{"compound": "TiN", "space_group": "P-6m2", "method": "PBEsol+DMFT", "coefficient of the T-linear term in the electronic heat capacity [mJ/(mol K²)]": 8.774, "experiment": "TiN (B1, Fm-3m): Sommerfeld coefficient = 3.3 mJ/(mol K²) (low-temperature specific heat)"}
{"compound": "TiNb(PO4)3", "space_group": "R3c", "method": "r²SCAN", "heat capacity C_v at 50 K [J/(mol K)]": 41, "heat capacity C_v at 100 K [J/(mol K)]": 105, "heat capacity C_v at 200 K [J/(mol K)]": 207, "heat capacity C_v at 298 K [J/(mol K)]": 270, "heat capacity C_v at 600 K [J/(mol K)]": 364, "heat capacity C_v at 1000 K [J/(mol K)]": 400}
{"compound": "HfMoSn2Se8", "space_group": "C2/m", "method": "PBEsol+DMFT", "coefficient of the T-linear term in the electronic heat capacity [mJ/(mol K²)]": 36.42}
{"compound": "Nb2CS MAX phase", "space_group": "P63/mmc", "method": "r²SCAN", "phonon contribution to the entropy (T = 50 K) [J/(mol K)]": 5.6, "phonon contribution to the entropy (T = 100 K) [J/(mol K)]": 24.4, "phonon contribution to the entropy (T = 200 K) [J/(mol K)]": 62.8, "phonon contribution to the entropy (T = 298 K) [J/(mol K)]": 93.2, "phonon contribution to the entropy (T = 600 K) [J/(mol K)]": 155.6, "phonon contribution to the entropy (T = 1000 K) [J/(mol K)]": 204.8}
{"compound": "La3AlCrS7", "space_group": "P21", "method": "r²SCAN", "heat capacity C_v at 50 K [J/(mol K)]": 74, "heat capacity C_v at 100 K [J/(mol K)]": 167, "heat capacity C_v at 200 K [J/(mol K)]": 247, "heat capacity C_v at 298 K [J/(mol K)]": 272, "heat capacity C_v at 600 K [J/(mol K)]": 292, "heat capacity C_v at 1000 K [J/(mol K)]": 296}
{"compound": "SrCaIrRh3", "space_group": "R3m", "system": "(11-20) in-plane biaxial strain of +2%", "method": "PBEsol+DMFT", "coefficient of the T-linear term in the electronic heat capacity [mJ/(mol K²)]": 20.928}
{"compound": "TiOsIrIn", "space_group": "F-43m", "method": "PET-OMAD-S (machine-learned potential)", "lowest optical-branch frequency at the BZ center (negative for an imaginary mode) [cm^-1]": 159.9, "mean linear expansion coefficient α at 300 K [ppm/°C]": 7.292, "macroscopic Grüneisen parameter at 300 K": 1.952, "isobaric heat capacity C_p at T = 300 K [J/(mol K)]": 95.24, "S(298.15 K) [J/(mol K)]": 131.44}
{"compound": "SrRh6Sn3As", "space_group": "P-6m2", "method": "r²SCAN", "convex hull distance ΔE_hull [meV per atom]": 0.0, "cohesive energy E_c [eV atom⁻¹]": 4.85, "DOS at the Fermi level [per eV per atom]": 0.40, "bare electronic specific heat coefficient γ [mJ/(mol K²)]": 10.4, "density ρ [g/cm³]": 9.67, "ΔE_f with SOC [eV atom⁻¹]": -0.565}
{"compound": "Ca3CmTi4O12", "space_group": "Pm", "method": "r2SCAN+U", "convex hull distance ΔE_hull [meV per atom]": 0.0, "DOS at the Fermi level [per eV per atom]": 0.15, "bare electronic specific heat coefficient γ [×10⁻⁴ k_B/K per atom]": 0.42, "density ρ [g/cm³]": 5.48, "net magnetisation [μB per formula unit]": 6, "ΔE_f with SOC [eV atom⁻¹]": -3.454}
{"compound": "Cu4S3Cl", "space_group": "Pmn21", "method": "r²SCAN", "convex hull distance ΔE_hull [meV per atom]": 10, "cohesive energy E_c [eV atom⁻¹]": 3.59, "DOS at the Fermi level [per eV per atom]": 0.65, "bare electronic specific heat coefficient γ [mJ/(mol K²)]": 12.24, "density ρ [g/cm³]": 4.45}
{"compound": "TiSi2-type RuAl2", "method": "r²SCAN", "lowest optical-branch frequency at the BZ center (negative for an imaginary mode) [cm^-1]": 133.9, "mean linear expansion coefficient α at 300 K [ppm/°C]": 7.655, "macroscopic Grüneisen parameter at 300 K": 1.649, "isobaric heat capacity C_p at T = 300 K [J/(mol K)]": 64.68, "S(298.15 K) [J/(mol K)]": 64.14, "experiment": "heat capacity = 62.01 J/(mol K) (orthorhombic TiSi2 type, ceramic, 300 K, laser flash)"}
{"compound": "amorphous Al37Si34La29 oxide", "method": "r2SCAN+rVV10", "remark": "a learned potential made the glass", "vibrational entropy at 300 K [k_B per atom]": 2.06, "zero-point vibrational energy (ZPVE) [meV per atom]": 85.1}
{"compound": "WMn2Si", "space_group": "Fm-3m", "method": "PBEsol+DMFT", "coefficient of the T-linear term in the electronic heat capacity [mJ/(mol K²)]": 3.012}
{"compound": "GaFe3N4", "space_group": "P-43m", "method": "PBEsol+DMFT", "coefficient of the T-linear term in the electronic heat capacity [mJ/(mol K²)]": 20.248}
{"compound": "RbIn(SeO4)2", "space_group": "R-3", "method": "r²SCAN", "heat capacity C_v at 50 K [J/(mol K)]": 65, "heat capacity C_v at 100 K [J/(mol K)]": 120, "heat capacity C_v at 200 K [J/(mol K)]": 185, "heat capacity C_v at 298 K [J/(mol K)]": 223, "heat capacity C_v at 600 K [J/(mol K)]": 271, "heat capacity C_v at 1000 K [J/(mol K)]": 288}
{"compound": "Ti3NbFe8", "space_group": "R3m", "method": "r²SCAN", "convex hull distance ΔE_hull [meV per atom]": 5, "cohesive energy E_c [eV atom⁻¹]": 4.98, "DOS at the Fermi level [per eV per atom]": 0.66, "bare electronic specific heat coefficient γ [mJ/(mol K²)]": 18.6, "density ρ [g/cm³]": 7.09}
{"compound": "Y3Te2S", "space_group": "C2/m", "method": "r2SCAN+rVV10", "convex hull distance ΔE_hull [meV per atom]": 52, "cohesive energy E_c [eV atom⁻¹]": 5.31, "DOS at the Fermi level [per eV per atom]": 0.36, "bare electronic specific heat coefficient γ [mJ/(mol K²)]": 5.04, "density ρ [g/cm³]": 5.86, "ΔE_f with SOC [eV atom⁻¹]": -1.789}
{"compound": "AgAs2Se2Br2", "space_group": "C2/m", "method": "r2SCAN+rVV10", "convex hull distance ΔE_hull [meV per atom]": 70, "cohesive energy E_c [eV atom⁻¹]": 2.74, "DOS at the Fermi level [per eV per atom]": 0.13, "bare electronic specific heat coefficient γ [mJ/(mol K²)]": 2.24, "density ρ [g/cm³]": 5.57}
{"compound": "PrPdZn", "space_group": "P-62m", "method": "r²SCAN", "heat capacity C_v at 50 K [J/(mol K)]": 39.0, "heat capacity C_v at 100 K [J/(mol K)]": 62.1, "heat capacity C_v at 200 K [J/(mol K)]": 71.4, "heat capacity C_v at 298 K [J/(mol K)]": 73.2, "heat capacity C_v at 600 K [J/(mol K)]": 74.4, "heat capacity C_v at 1000 K [J/(mol K)]": 74.7}
{"compound": "Co5Ir4", "space_group": "I4/mmm", "method": "r²SCAN", "convex hull distance ΔE_hull [meV per atom]": 71, "cohesive energy E_c [eV atom⁻¹]": 5.72, "DOS at the Fermi level [per eV per atom]": 1.08, "bare electronic specific heat coefficient γ [mJ/(mol K²)]": 22.95, "density ρ [g/cm³]": 15.6, "ΔE_f with SOC [eV atom⁻¹]": 0.064}
{"compound": "V3Mn2Ru", "space_group": "P4/mmm", "method": "r²SCAN", "convex hull distance ΔE_hull [meV per atom]": 17, "cohesive energy E_c [eV atom⁻¹]": 4.72, "DOS at the Fermi level [per eV per atom]": 0.63, "bare electronic specific heat coefficient γ [mJ/(mol K²)]": 8.88, "density ρ [g/cm³]": 7.53}
{"compound": "MgPtF6", "space_group": "R-3", "method": "r²SCAN", "phonon contribution to the entropy (T = 50 K) [J/(mol K)]": 13.6, "phonon contribution to the entropy (T = 100 K) [J/(mol K)]": 46.4, "phonon contribution to the entropy (T = 200 K) [J/(mol K)]": 116.0, "phonon contribution to the entropy (T = 298 K) [J/(mol K)]": 174.4, "phonon contribution to the entropy (T = 600 K) [J/(mol K)]": 296.8, "phonon contribution to the entropy (T = 1000 K) [J/(mol K)]": 395.2}
{"compound": "CaMg2Al", "space_group": "Cmcm", "method": "r²SCAN", "convex hull distance ΔE_hull [meV per atom]": 41, "cohesive energy E_c [eV atom⁻¹]": 2.42, "DOS at the Fermi level [per eV per atom]": 0.45, "bare electronic specific heat coefficient γ [mJ/(mol K²)]": 4.24, "density ρ [g/cm³]": 1.90}
{"compound": "MoNiP8", "space_group": "P-31c", "method": "r²SCAN", "convex hull distance ΔE_hull [meV per atom]": 17, "cohesive energy E_c [eV atom⁻¹]": 4.05, "DOS at the Fermi level [per eV per atom]": 0.14, "bare electronic specific heat coefficient γ [mJ/(mol K²)]": 3.3, "density ρ [g/cm³]": 4.53}
{"compound": "Pd8Ag", "space_group": "I4/mmm", "system": "(110) surface, 11.7 Å film", "method": "PBEsol+DMFT", "coefficient of the T-linear term in the electronic heat capacity [mJ/(mol K²)]": 41.976}
{"compound": "SrCa2Mg", "space_group": "P4mm", "method": "r2SCAN, harmonic", "first phonon band gap edge ratio from r2SCAN (upper/lower, 1 when there is no gap)": 1, "vibrational zero-point energy at the r²SCAN level [meV per atom]": 21.0, "S_vib(298 K, r2SCAN) [J/(mol K)]": 170.0}
{"compound": "LiNO2·H2O", "space_group": "P21/c", "method": "r2SCAN+rVV10", "phonon contribution to the entropy (T = 50 K) [J/(mol K)]": 9.1, "phonon contribution to the entropy (T = 100 K) [J/(mol K)]": 31.5, "phonon contribution to the entropy (T = 200 K) [J/(mol K)]": 75.6, "phonon contribution to the entropy (T = 298 K) [J/(mol K)]": 111.3, "phonon contribution to the entropy (T = 600 K) [J/(mol K)]": 191.8, "phonon contribution to the entropy (T = 1000 K) [J/(mol K)]": 263.2, "experiment": "standard entropy = 121.3 J/(mol K) for LiH2NO3 (298.15 K, National Bureau of Standards evaluation of thermochemical measurements)"}
{"compound": "Hf3Mn8In", "space_group": "P3m1", "method": "r²SCAN", "convex hull distance ΔE_hull [meV per atom]": 13, "cohesive energy E_c [eV atom⁻¹]": 4.08, "DOS at the Fermi level [per eV per atom]": 0.68, "bare electronic specific heat coefficient γ [mJ/(mol K²)]": 19.1, "density ρ [g/cm³]": 9.47, "ΔE_f with SOC [eV atom⁻¹]": -0.145}
{"compound": "PtPb2 alloyed with Sb at 3 of 16 Pb positions", "method": "r²SCAN", "remark": "it fails the test of stability", "volume change on formation from the elements [%]": -8.51, "formation enthalpy [eV/atom]": -0.1722, "E(compound) − E(competing phases) [eV/atom]": 0.1129}
{"compound": "Ru2PO5", "space_group": "I41/amd", "method": "PBEsol+DMFT", "remark": "doubtful: the k-mesh, or the interpolation on it, may be too coarse", "coefficient of the T-linear term in the electronic heat capacity [mJ/(mol K²)]": 2.536}
{"compound": "RhP", "space_group": "Pnma", "method": "PBEsol+DMFT", "coefficient of the T-linear term in the electronic heat capacity [mJ/(mol K²)]": 1.952}
{"compound": "NiAgRuCu2Al5", "space_group": "Cm", "method": "PBEsol+DMFT", "coefficient of the T-linear term in the electronic heat capacity [mJ/(mol K²)]": 9.44}